Computed values

ZrVGe<sub>2</sub> [Immm]
functional: r²SCAN
maximum magnetic moment on an individual atom: 1.22 μB
μ<sub>0M</sub>: 0.00 T
unsigned degree of spin polarisation at E<sub>F</sub>: 1 %
energy of the lowest non-ferromagnetic order relative to the ferromagnetic state: -32 meV per magnetic atom

Cu6CrO8Br [Fm-3m]
functional: r²SCAN+U
remark: the magnetic order is undecided
maximum magnetic moment on an individual atom: 2.11 μB
μ<sub>0M</sub>: 0.19 T
unsigned degree of spin polarisation at E<sub>F</sub>: 48 %
energy of the lowest non-ferromagnetic order relative to the ferromagnetic state: -7 meV per magnetic atom

MgMnTiS<sub>4</sub> [Imma]
functional: r²SCAN
remark: the magnetic order is undecided
maximum magnetic moment on an individual atom: 4.16 μB
μ<sub>0M</sub>: 0.42 T
unsigned degree of spin polarisation at E<sub>F</sub>: 100 %
energy of the lowest non-ferromagnetic order relative to the ferromagnetic state: 2 meV per magnetic atom

Ca<sub>3</sub>InO [Pm-3m]
functional: r²SCAN
remark: the magnetic order is undecided
maximum magnetic moment on an individual atom: 0.11 μB
μ<sub>0M</sub>: 0.03 T
unsigned degree of spin polarisation at E<sub>F</sub>: 9 %

BiFeO [C2/m]
functional: r²SCAN
maximum magnetic moment on an individual atom: 3.27 μB
μ<sub>0M</sub>: 0.00 T
unsigned degree of spin polarisation at E<sub>F</sub>: 0.00 %
energy of the lowest non-ferromagnetic order relative to the ferromagnetic state: -93 meV per magnetic atom

Ta<sub>2</sub>FeB<sub>2</sub> [P4/mbm]
functional: r²SCAN
maximum magnetic moment on an individual atom: 2.19 μB
μ<sub>0M</sub>: 0.00 T
unsigned degree of spin polarisation at E<sub>F</sub>: 0.00 %
energy of the lowest non-ferromagnetic order relative to the ferromagnetic state: -52 meV per magnetic atom

Li<sub>4</sub>Fe<sub>2</sub>Si<sub>3</sub>O<sub>10</sub> [C2/c]
functional: r²SCAN+U
maximum magnetic moment on an individual atom: 3.39 μB
μ<sub>0M</sub>: 0.00 T
energy of the lowest non-ferromagnetic order relative to the ferromagnetic state: -1 meV per magnetic atom

Sr4Tc5O15 [P4/m]
functional: r²SCAN
maximum magnetic moment on an individual atom: 1.28 μB
μ<sub>0M</sub>: 0.00 T
unsigned degree of spin polarisation at E<sub>F</sub>: 0.00 %
energy of the lowest non-ferromagnetic order relative to the ferromagnetic state: -245 meV per magnetic atom

Cu<sub>5</sub>ScO<sub>4</sub> [Pc]
functional: r²SCAN
maximum magnetic moment on an individual atom: 0.56 μB
μ<sub>0M</sub>: 0.00 T
unsigned degree of spin polarisation at E<sub>F</sub>: 0.00 %
energy of the lowest non-ferromagnetic order relative to the ferromagnetic state: -43 meV per magnetic atom

Ti<sub>3</sub>Cd<sub>3</sub>O [Fd-3m]
functional: r²SCAN
remark: the magnetic order is undecided
maximum magnetic moment on an individual atom: 0.28 μB
μ<sub>0M</sub>: 0.00 T
unsigned degree of spin polarisation at E<sub>F</sub>: 0.00 %
energy of the lowest non-ferromagnetic order relative to the ferromagnetic state: -1 meV per magnetic atom

CrB-type MnB
functional: PBEsol
maximum magnetic moment on an individual atom: 1.59 μB
μ<sub>0M</sub>: 1.18 T
unsigned degree of spin polarisation at E<sub>F</sub>: 10 %
energy of the lowest non-ferromagnetic order relative to the ferromagnetic state: 23 meV per magnetic atom
observed: saturation moment per atom = 0.77 μB (10 K, vibrating-sample magnetometry)

NaMoRe<sub>2</sub>O<sub>6</sub> [P-1]
functional: r²SCAN
maximum magnetic moment on an individual atom: 0.77 μB
unsigned degree of spin polarisation at E<sub>F</sub>: 0.00 %
energy of the lowest non-ferromagnetic order relative to the ferromagnetic state: -18 meV per magnetic atom

Ba<sub>3</sub>SrMg<sub>2</sub>Ir<sub>2</sub>O<sub>12</sub> [Pn-3m]
functional: r²SCAN
remark: the magnetic order is undecided
maximum magnetic moment on an individual atom: 1.10 μB
μ<sub>0M</sub>: 0.00 T

MnTcO<sub>3</sub> [R32]
functional: HSE06
maximum magnetic moment on an individual atom: 4.13 μB
μ<sub>0M</sub>: 0.00 T
energy of the lowest non-ferromagnetic order relative to the ferromagnetic state: -158 meV per magnetic atom

Eu<sub>2</sub>Y<sub>2</sub>Se<sub>5</sub> [Pbam]
functional: r²SCAN
remark: the magnetic order is undecided
maximum magnetic moment on an individual atom: 6.86 μB
μ<sub>0M</sub>: 0.64 T
unsigned degree of spin polarisation at E<sub>F</sub>: 84 %
energy of the lowest non-ferromagnetic order relative to the ferromagnetic state: 0.0 meV per magnetic atom

Zr<sub>6</sub>Sn<sub>16</sub>RuTaO<sub>48</sub> [P-31m]
functional: r²SCAN
maximum magnetic moment on an individual atom: 3.31 μB
μ<sub>0M</sub>: 0.07 T